Simulation summary

formula & symmetry & system & functional & atomic volume [A^3/atom] & expt. \\
\hline
triclinic V$_{25}$O$_{32}$ & P1 & - & r2SCAN+U & 10.4 & - \\
orthorhombic ordered Cd$_{0.2}$Hg$_{0.8}$S$_{0.4}$Se$_{0.6}$ & Imm2 & - & GGA-PBEsol & 27.3 & - \\
triclinic Hg$_2$NaCl$_5$ & P1 & - & r2SCAN+rVV10 & 27.7 & - \\
tetragonal TiRb$_2$Br$_4$Cl$_2$ & I4/mmm & - & GGA-PBEsol & 29.9 & - \\
tetragonal Ni$_4$CoY$_2$Si$_3$ & P$\bar{4}$m2 & at 2 GPa & GGA-PBEsol & 14.2 & - \\
Hg3S2F2 & I213 & - & r²SCAN & 19.6 & volume 19.26 Å³/atom (diffraction) \\
rhombohedral potassium lanthanum sulfide (KLaS$_2$) & R$\bar{3}$m & +3% uniaxial strain along [1-100] & revTPSS & 29.7 & unstrained KLaS2 (R-3m): volume 28.79 Å³/atom (300 K, diffraction) \\
trigonal TcNaCsBr$_6$ & P$\bar{3}$1c & - & r2SCAN+rVV10 & 37.9 & - \\
orthorhombic ordered InAs$_{0.25}$Sb$_{0.75}$ & Amm2 & - & r²SCAN & 33.5 & - \\
trigonal TiSi$_4$TaC$_6$ & P3m1 & +2.4% biaxial strain in the (10-10) plane & r²SCAN & 11.9 & - \\
La2ZrScBiSb & Imm2, #44 & - & GGA-PBEsol & 28.0 & - \\
trigonal V$_2$Ag$_2$MgBaO$_8$ & P$\bar{3}$ & +2.25% uniaxial strain along [1-100] & GGA-PBEsol & 13.4 & - \\
monoclinic erbium orthoborate (ErBO$_3$) & C2/c & - & r²SCAN & 10.6 & volume 10.79 Å³/atom (293 K, diffraction) \\
monoclinic Pd$_4$HfLu$_3$ & Cm & - & GGA-PBEsol & 19.6 & - \\
monoclinic Zn$_2$MoO$_7$Se & P2$_1$ & - & r²SCAN & 13.9 & volume 13.87 Å³/atom (293 K, diffraction) \\
triclinic MgPbGe$_2$Cl$_8$ & P$\bar{1}$ & - & r2SCAN+rVV10 & 26.6 & - \\